{"compound": "PbMnO3 (lead manganite)", "space_group": "C2/c, monoclinic", "method": "r²SCAN+U shifted to the HSE06 gap", "n (λ = 589 nm, E at 27° to a)": 3.05, "refractive index at 589 nm for light polarized along b": 3.11, "refractive index (589 nm, 29° from c)": 3.37}
{"compound": "orthorhombic bismuth tantalate", "method": "HSEsol", "calculated direct gap E_g,dir [eV]": 4.358, "median energy of optical excitations [eV]": 7.381, "observed": "BiTaO4 (P-1): band gap = 3.06 eV (powder, UV-vis diffuse reflectance)"}
{"compound": "Sc2Fe3Al9 intermetallic", "space_group": "C2/c, monoclinic", "method": "r2SCAN meta-GGA", "Sc 3d partial density of states at the Fermi level per eV per Sc atom": 0.55, "Fe 3d partial density of states at the Fermi level per eV per Fe atom": 0.97, "Al 3p partial density of states at the Fermi level per eV per Al atom": 0.20}
{"compound": "C6H4N2O7U", "space_group": "P212121, orthorhombic", "method": "r²SCAN + SOC", "spin splitting ΔE_VB [meV]": 5, "spin-splitting coefficient α_VB [eV Å]": 0.10, "CB spin splitting [meV]": 0.00}
{"compound": "Cu2CdGeSe3S", "space_group": "Cm", "system": "Cu vacancy, in the growth that favours it most", "method": "r²SCAN with HSE06 band edges", "formation energy (charge 0, Fermi level at VBM) [eV]": 0.78, "formation energy (charge -1, Fermi level at VBM) [eV]": 0.82}
{"compound": "titanium molybdenum selenide TiMoSe4", "space_group": "Cm, monoclinic", "system": "sheet, layer number N = 1", "method": "r²SCAN+D3(BJ)-ATM", "energy of cleavage [J/m²]": 0.35}
{"compound": "SrAg6Si2", "space_group": "P4/mmm", "method": "SCAN", "DOS near E_F (about ±0.2 eV) [states/eV per atom]": 0.279}
{"compound": "calcium indium silicide Ca2In3Si2", "space_group": "C2/m, monoclinic", "method": "r2SCAN meta-GGA", "remark": "metallic, and in good metals electrons carry most of the heat", "bulk/shear modulus ratio": 1.68, "longitudinal sound velocity [km/s]": 4.28, "speed of sound (transverse waves) [km/s]": 2.46, "mean acoustic wave velocity [km/s]": 2.74, "Debye temperature θ_D [K]": 284, "glass limit of κ_lat [W/(m·K)]": 0.62}
{"compound": "rubidium titanium bromide RbTi2Br9", "space_group": "P2/c, monoclinic", "system": "hydrogen interstitial defect", "method": "r²SCAN+rVV10 with HSE06 band edges", "donor level (0/+) above E_v [eV]": 1.87, "donor level (0/+) below E_c [eV]": 0.83, "acceptor level (−/0) above E_v [eV]": 2.11, "acceptor level (−/0) below E_c [eV]": 0.58}
{"compound": "AgRhF5", "space_group": "C2/c", "method": "HSE06 hybrid DFT", "calculated band gap [eV]": 0.98}
{"compound": "amorphous Si4O5N2", "system": "interstitial F", "method": "HSE06 hybrid DFT", "remark": "this method failed its lab check in oxides; a learned potential made the glass; HSE06 spreads holes too much in silica; the carrier often lies away from the defect", "site-to-site spread (1σ) of the (0/-1) transition level above the valence band maximum [eV]": 0.51}
{"compound": "film of MgAl2O4 (110) on HgCdTe2 (100) [zincblende (110)]", "method": "r²SCAN+rVV10 with HSE06 band edges", "valence band offset (film relative to the substrate) [eV]": -3.01, "conduction band offset (film relative to the substrate) [eV]": 3.83}
{"compound": "zircon (ZrSiO4)", "system": "nitrogen at the oxygen position paired with nitrogen at the oxygen position", "method": "r2SCAN meta-GGA", "lowest energy found relative to the nearest-neighbour configuration for defects 4.93 Å apart in charge state -2 [eV]": -0.11}
{"compound": "Cs2RbFeC6N6", "space_group": "P21/c, monoclinic", "method": "r2SCAN meta-GGA", "average phonon frequency of the Cs atoms [cm^-1]": 46, "average phonon frequency of the Rb atoms [cm^-1]": 77, "average phonon frequency of the Fe atoms [cm^-1]": 320, "average phonon frequency of the C atoms [cm^-1]": 699, "average phonon frequency of the N atoms [cm^-1]": 491}
{"compound": "Sc3GeN", "space_group": "Cmcm, orthorhombic", "system": "bismuth at the scandium position (14-fold site), on 1 of 18 sublattice sites", "method": "GGA-PBEsol", "ΔE_sub [eV]": 2.86}
{"compound": "vanadium telluride V2Te3", "space_group": "C2/m, monoclinic", "method": "r²SCAN+rVV10", "stiffness matrix element C46 [GPa]": -1.9}
{"compound": "V2Pd5Pt4 intermetallic", "space_group": "P2/m, monoclinic", "method": "r2SCAN meta-GGA", "total DOS at the Fermi energy calculated with SOC [per eV per atom]": 0.85}
{"compound": "Ni2Pd4CuAu intermetallic", "space_group": "P4/mmm, tetragonal", "system": "double counting: fixed, bands: pbesol, kelvin: 600", "method": "PBEsol+DMFT at 600 K with a fixed double counting, paramagnetic", "PM-state E_gap (DMFT) [eV]": 0.0, "largest persistent on-site moment along one axis in the paramagnetic DMFT solution [μ_B]": 0.73, "maximum DMFT instantaneous local moment √⟨m_z²⟩ [μ_B]": 1.06}
{"compound": "YSc3Ga2N6", "space_group": "P2/m", "method": "GGA-PBEsol", "bulk modulus [GPa]": 191}
{"compound": "gadolinium yttrium aluminum oxide GdYAl2O6", "space_group": "Pmn21, orthorhombic", "system": "temperature: 300, mass of: Y, mass: 157.2", "method": "Boltzmann equation in r²SCAN, with Y's mass set to 157.2", "remark": "without scattering by spins", "Tr(κ_ph)/3 at T = 300 K from the phonon Boltzmann equation at the r2SCAN level, with one atomic species assigned a different mass [W/(m·K)]": 10.07, "lattice thermal conductivity along the most conductive direction at 300 K (BTE, r2SCAN, atomic mass of one element changed) [W/(m·K)]": 10.95, "lowest directional κ_L at 300 K (r2SCAN, phonon BTE, mass of one element altered) [W/(m·K)]": 8.46, "ratio of maximum to minimum directional lattice thermal conductivity at 300 K from the Boltzmann transport equation with r2SCAN and an altered atomic mass for one element": 1.29, "isotopically pure average lattice thermal conductivity at 300 K (r2SCAN, BTE, one element's mass changed) [W/(m·K)]": 10.14, "r2SCAN phonon thermal conductivity in the a direction at 300 K from Boltzmann transport theory with one element's mass artificially altered [W/(m·K)]": 10.95}
{"compound": "SbNbO4", "space_group": "P21/c, monoclinic", "method": "r2SCAN meta-GGA", "volume per atom [Å³/atom]": 14.0, "observed": "SbNbO4 (Pna21): volume = 13.47 Å³/atom (diffraction)"}
{"compound": "SrCaCdBi2 intermetallic", "space_group": "Cmc21, orthorhombic", "method": "r²SCAN+rVV10", "CBM effective mass [m_0]": 0.07}
{"compound": "NiRhIr2 intermetallic", "space_group": "C2/m, monoclinic", "method": "r2SCAN meta-GGA", "maximum ρλ over the transport axes [×10⁻¹⁶ Ω m²]": 8.29, "charge-current spin polarization P_j [%]": -7}
{"compound": "niobium nickel telluride NbNiTe5", "space_group": "Cmcm, orthorhombic", "system": "electrons", "method": "HSE06 + SOC", "thermoelectric power (TEP) at 300 K with doping of 1e+18 per cubic centimetre [uV/K]": 1, "thermoelectric power (TEP) at 300 K with doping of 1e+19 per cubic centimetre [uV/K]": 1, "thermoelectric power (TEP) at 300 K with doping of 1e+20 per cubic centimetre [uV/K]": 1, "thermoelectric power (TEP) at 300 K with doping of 1e+21 per cubic centimetre [uV/K]": 3}